compound	symmetry	system	expt.	theory	remark	result
CoSiY2	P2_1/m, #11	-	-	r2SCAN	-	occupation n_4d per Y atom 2.1; centre of gravity of the occupied Y 4d states with respect to the Fermi energy -1.83 eV; occupation n_3d per Co atom 7.8; centre of gravity of the occupied Co 3d states with respect to the Fermi energy -1.99 eV; occupation n_3p per Si atom 3.3; centre of gravity of the occupied Si 3p states with respect to the Fermi energy -2.40 eV
Au4La3Si2	C2/m, #12	-	-	r2SCAN	-	σ_abs/V for a small spherical nanoparticle in water at λ = 400–700 nm 22 μm²/μm³; σ_abs/V for a small spherical nanoparticle in water at λ = 700–1350 nm 5.3 μm²/μm³
S (sulfur)	P2_1/c, #14	-	-	r²SCAN+D3(BJ)	doubtful	electron band mass 1.50 m_e
Al3IrMg3Si2	P-62m, #189	-	-	r2SCAN	-	spectral reflectance R(λ) at 450 nm 45 %; spectral reflectance R(λ) at 550 nm 55 %; spectral reflectance R(λ) at 633 nm 50 %; spectral reflectance R(λ) at 650 nm 48 %
CaCe2Rb2S6	C2/m, #12	-	-	r²SCAN+rVV10	-	calculated E_gap 1.51 eV
Ag2In5Mg4 (001) surface	P2/m, #10	a half layer of In termination above MgIn	-	r2SCAN	-	work function φ 4.03 eV
Cl4In2Sn	C2/m, #12	-	-	PBEsol	doubtful	electron band mass 0.68 m_e
Hg2MgS3	Imm2, #44	-	-	r²SCAN+rVV10 and r²SCAN	-	dominant Raman mode frequency 58 cm-1; Raman peak area percent (strongest line) 47; Raman scattering efficiency S of the strongest mode 2400 ×10⁻⁹ per cm per sr; total Raman scattering efficiency 5300 ×10⁻⁹ per cm per sr; mean ε_∞ 6.53
AgCdGaTe3	Cm, #8	Cm order with 57% unlike pairs	-	r2SCAN	doubtful: the gap is so narrow that the bands may be inverted	hole conductivity effective mass (directional harmonic mean) 0.136 m_e
Gd2PtAl6Si4	R-3m	-	-	r2SCAN	-	worst-axis ρ_0λ 91.2 ×10⁻¹⁶ Ω m²; spin polarization P of the electric current 8 %
As2Se3	R-3m	holes	-	r²SCAN + spin-orbit coupling	The undoped crystal's own electrons and holes change the coefficient by 10 μV/K or more up to 10¹⁸ per cm³ at 600 K and up to 10¹⁹ at 900 K, and the second set's often at heavier doping and lower temperature too. Those values, of which some even have their sign reversed, hang on the gap, and on giving electrons and holes the same relaxation time. r2SCAN usually makes a gap too narrow. HSE06 gives these bands a gap of 0.74 eV	Seebeck coefficient α for a doping density of 1e+18/cm³ at 600 K 456 μV/K; Seebeck coefficient α for a doping density of 1e+19/cm³ at 600 K 456 μV/K; Seebeck coefficient α for a doping density of 1e+20/cm³ at 600 K 265 μV/K; Seebeck coefficient α for a doping density of 1e+21/cm³ at 600 K 102 μV/K
BaCr2O8Rb2	R-3m, #166	neutral chromium-site vacancy, Cr-rich	-	r2SCAN	-	defect formation energy without geometry optimisation 16.65 eV
Ba2ScNpO6	Fm-3m	-	-	r²SCAN+U	-	net magnetization 0.00 μB/atom
ScF3	Pm-3m	-	-	r²SCAN+D4	-	elastic stiffness coefficient c33 262 GPa; elastic stiffness coefficient c44 18.7 GPa; elastic stiffness coefficient c66 18.7 GPa
BaN2Si	Cmce, #64	-	-	r2SCAN	-	ε_∞ (r2SCAN) 4.90
MgS	F-43m	-	-	PBEsol, with HSE06's band energies	-	relative contribution of acoustic modes to the resistivity of holes, to the nearest 5% 40 %; hole transport lifetime τ_tr 8 fs; hole mobility along the highest-mobility axis (full matrix elements) 8 cm² V⁻¹ s⁻¹; abs(S) at n_h = 10¹⁸ cm⁻³ (same model) 630 μV/K; density of states effective mass m*_d of holes from HSE06 bands 3.52 m_e; hole weighted mobility μ_w (mobility × DOS mass^(3/2)) 55 cm² V⁻¹ s⁻¹
HgMg3Te8Zn4	P3m1, #156	-	-	PBEsol	-	formation energy from the elements -0.50 eV per atom
Ba2MgAgZn2	Ibam	-	-	r2SCAN	-	net magnetization 0.06 μB/atom
CsO6Te2	R-3m, #166	-	band gap = 1.36 eV (powder, diffuse reflectance)	GW (G0W0@r²SCAN)	-	calculated lowest direct bandgap 1.69 eV; Z(VBM) 0.74; QP renormalization factor Z_CBM 0.76; calculated band gap with SOC 1.67 eV; calculated minimum vertical band gap in the presence of SOC 1.69 eV
At2Ge	P-3m1, #164	-	-	vdW-DF-cx	-	formation energy from the elements -0.21 eV per atom
Ag2AlBS4	I-4, #82	-	-	r2SCAN	without LO-TO splitting	highest optical phonon frequency at Γ 604 cm-1
MnSe3Th	Cmcm, #63	-	-	r2SCAN	-	nearest-neighbour Mn–Se distance 2.56 angstrom; nearest-neighbour Th–Se distance 2.94 angstrom
AlCrO6Pd	P4_2nm, #102	-	-	r2SCAN	-	electron effective mass m_n* (density of states) 1.5 m_e; conduction-band effective DOS at 300 K 4.7e+19 cm⁻³; ΔE to next CB (same spin) 0.82 eV; hole effective mass 1.0 m_e; hole DOS mass m_dh 2.6 m_e; hole effective density of states (Nv) at 300 K 1.1e+20 cm⁻³
Ga2La5Si	I4/mcm, #140	-	-	r2SCAN	-	worst-axis ρ_0λ 36.0 ×10⁻¹⁶ Ω m²; spin polarization P of the electric current -10 %
Co7Ga6Zr4	Im-3m, #229	-	-	r2SCAN	-	net magnetization 0.00 μB/atom
CuGaMg3RhY3	P-6, #174	-	-	r2SCAN	-	interband ε_2 at 3 eV 8.4; interband ε_2 at 5 eV 6.2
NaFeP2O6F2	P21/c	-	-	HSE06	-	maximum absolute site-projected moment within Fe spheres 4.11 Bohr magnetons
InGaTeO6	P-31c	-	-	r2SCAN	-	zz component of the In electric-field-gradient tensor in its principal axis system -1.04 ×10²¹ V/m²; electric field gradient asymmetry η at the indium nucleus 0.00; modulus of the indium nuclear quadrupole coupling e²Qq/h 19.3 MHz; highest pure quadrupole resonance frequency of indium 3.22 MHz; zz component of the Ga electric-field-gradient tensor in its principal axis system 2.20 ×10²¹ V/m²; electric field gradient asymmetry η at the gallium nucleus 0.00
CdAlBiTe	R3m	(11-20) surface, ending in CdAlBiTe over CdAlBiTe	-	r²SCAN+rVV10	-	surface formation energy 0.45 J m-2
Cd3In2N8P2Zn	P1, #1	-	-	WC	doubtful: it includes the strain energy of another functional's geometry	formation energy from the elements -0.33 eV per atom
La2N2S2Si	P2_1/c, #14	-	-	r²SCAN+rVV10	-	ρ 4.46 g/cm3; E_hull (compound itself excluded from the hull) 150 meV/atom; E_coh 6.06 eV per atom
POF3 (phosphoryl fluoride)	P-3m1, #164	-	-	r²SCAN+rVV10	-	effective hole mass parallel to the ab plane 31 m_e